Simulation summary

AlPS₄ (space group P-42c) by r2SCAN and r2SCAN+rVV10 (remark: signs depend on the cell's orientation) => ions' part of the Pockels coefficient (r41) -0.27 pm/V, ions' part of the Pockels coefficient (r63) 0.16 pm/V
LaAuIn (space group P-62m) by r2SCAN => resistivity rise at 300 K 0.34 % per K, resistivity at 77 K 10 μΩ cm, resistivity of 8nm wire along best of three axes at 300 K 37 μΩ cm, current weighted mean free path at 300 K 6.9 nm, Drude lifetime at 300 K 14 fs, electronic thermal conductivity by Wiedemann Franz at 300 K 16 W/(m K)
Na₂Np₂O₇ (space group P2₁/c) by r2SCAN+U => largest spin moment within a sphere 0.86 μB, best other order less best altermagnet -3.2 meV per magnetic atom
MgZn₄O₅ (space group P3m1) by HISS => theoretical band gap by HISS 3.63 eV, theoretical excess of the least direct gap over the band gap by HISS 0.00 eV; vs experiment: Mg0.2Zn0.8O (wurtzite, P63mc): band gap 3.58 eV (film, 300 K, UV-Vis transmittance and reflectance)